[DFT-PBEsol] BaMg2SbBi in No. 156 (remark: without LO-TO splitting): maximum zone-center phonon frequency (no LO-TO splitting) = 232 cm-1
[PET-OMat-S (machine-learned potential)] HfCr3Al2C2 in P3m1: C44 = 118.0 GPa, Poisson's ratio (Hill) = 0.209, polycrystalline P-wave velocity = 6.401 km/s, polycrystalline transverse sound velocity = 3.882 km/s, Debye temperature from elastic wave velocities = 550.0 K
[r2SCAN+rVV10 with HSE06 band edges] InS(010) [Pnnm] with a Sn(110) [I41/amd] overlayer (remark: this method failed a lab check: a barrier's change between two metals on one substrate): electron injection barrier = 0.977 eV, hole injection barrier = 0.911 eV
[G0W0@r2SCAN] rock-salt lead monotelluride in No. 225: one-shot GW band gap = 1.24 eV [measured: band gap = 0.3 eV (rock-salt)]
[r2SCAN+rVV10] AuScTe3 in No. 1: atomic volume = 28 Å³ per atom
[DFT (LDA)] antifluorite dimagnesium silicide: bulk elastic modulus = 59 GPa [measured: bulk modulus = 55 GPa]
[DFT (r2SCAN)] TiCu on SiGe(110): interfacial energy = -0.21 J/m^2
[r2SCAN+rVV10] KBaGaTe3 in No. 63: electric field gradient (EFG) Vzz at potassium nuclei = 0.83 ×10²¹ V/m², electric field gradient asymmetry η at the potassium nucleus = 0.81, magnitude of the K quadrupole coupling constant = 1.21 MHz, K NQR frequency ν_NQR (highest line) = 0.670 MHz, electric field gradient (EFG) Vzz at barium nuclei = -5.64 ×10²¹ V/m², electric field gradient asymmetry η at the barium nucleus = 0.68
[DFT (r2SCAN)] Y2P4O13 in No. 20: electronic contribution to the dielectric constant = 2.62, vibrational part of the static dielectric constant = 3.99, index of refraction (n) = 1.62, birefringence Δn = 0.051, reflectance R (hν < Eg) = 0.056, electronic polarizability αe = 22.0 Å³ per formula unit
[DFT (r2SCAN)] Zr4Ru in R-3m, on the lattice of Ti4Ru: R at 589 nm = 62.95 %, optical constant n at 589 nm = 3.491, k at 589 nm = 4.186, optical constant n at 193 nm = 1.371, k at 193 nm = 2.895
[r2SCAN+U shifted to the HSE06 gap] PdF2-type cobaltous fluoride: long-wavelength refractive index = 1.59, electronic contribution to the dielectric constant = 2.52, optical constant n at 589 nm = 1.60, Abbe number (νd) = 63, photon energy at which the direct absorption coefficient reaches 1 μm⁻¹ = 5.21 eV, theoretical optical absorption onset relative to Eg = 0.19 eV [measured: CoF2 (P42/mnm): refractive index = 1.547 (at 589 nm, along c); CoF2 (rutile, P42/mnm): electronic permittivity = 2.25 (single crystal, in the basal plane, 300 K, infrared reflectivity)]
[hybrid DFT (HSE06)] Na2SnCd2Te4 in No. 12: electron effective mass = 0.24 m_0
[r2SCAN+rVV10] CuC2NH2Br in No. 2: bulk elastic modulus = 20 GPa
[DFT (r2SCAN)] Na3Sr2F7 in No. 139: hole effective mass mh* in the (001) plane = 8.9 m_0
[r2SCAN+rVV10] TaF5 in Pnma: ΔE_hull = 28 meV/atom, cohesive energy Ec = 5.59 eV per atom, calculated density = 4.94 g/cc, formation energy E_f calculated with spin–orbit coupling (SOC) = -3.457 eV per atom [measured: TaF5 (C2/m): density = 5 g/cm³, formation enthalpy = -1905 kJ/mol, or -3.2907 eV/atom (298 K)]
[r2SCAN+D3(BJ)-ATM] Cs2KMoF6 in No. 225: atomic volume = 19 Å³ per atom